According to r²SCAN, Li$_{2}$PdSb (F-43m, cubic) has a Drude plasma frequency calculated with r2SCAN of 6.02 eV, a r2SCAN square-wire resistivity ρ (w = 8 nm, T = 300 K) of 26.5 μΩ·cm, a phonon-limited resistivity at 77 K from the Ziman formula (r2SCAN) of 2.61 μΩ·cm, a phonon-limited (1/ρ)(dρ/dT) at T = 300 K from r2SCAN of 0.36 % per K, a r2SCAN Drude scattering time τ at 300 K of 9.5 fs and a ρ$_{max}$/ρ$_{min}$ over crystal directions in r2SCAN of 1.

At the r²SCAN level, Ti4Rh3 (R-3) shows a crystal density of 8.01 g cm⁻³, an energy relative to competing phases of 37 meV per atom, a cohesion energy of 5.72 eV/atom and a D(E$_{F}$) of 0.90 per eV per atom.

At the HSE06 level, Ca3WO6 (P21/c) shows a calculated min. direct gap of 4.98 eV, a calculated band gap including spin-orbit coupling of 4.70 eV, a crystal density of 5.17 g cm⁻³ and an energy relative to competing phases of 21 meV per atom. Experiment gives it a band gap of 3.6 eV (powder, diffuse reflectance).

At the r²SCAN level, B2 TiFe shows an average volume per atom of 12.8 Å³/atom. Experimentally, it has a volume of 13.18 Å³/atom (diffraction).